Crystal, Space group, Case, experiment, Theory, Volume [Å³ per atom]
MAX-phase Ti₂GeC, -, -, -, DFT-r2SCAN, 13
MoPt2-type VPt₂, -, biaxially strained by -0.75% in the (010) plane, unstrained VPt2 (Immm): volume 14.39 Å³/atom (diffraction), PET-OMAD-S (machine-learned potential), 14
Zr3Ti2Se10, C2/m, -, -, rev-vdW-DF2, 24
Pb₃HgTe₄, "R3m, no. 160", -, -, MACE-MPA-0 (machine-learned potential), 45
Sc₃Cu₂Zn, "P4/mmm, no. 123", -, -, WC, 17
CsK₂ScP₂O₈, "P3̄m1, no. 164", -, "volume 14.72 Å³/atom (293 K, diffraction)", DFT-r2SCAN, 15
Pd₂CuSn, "P4/mmm, no. 123", -, -, r2SCAN+rVV10, 15
MgNiPt₆, "P4/mmm, no. 123", -, -, DFT-r2SCAN, 15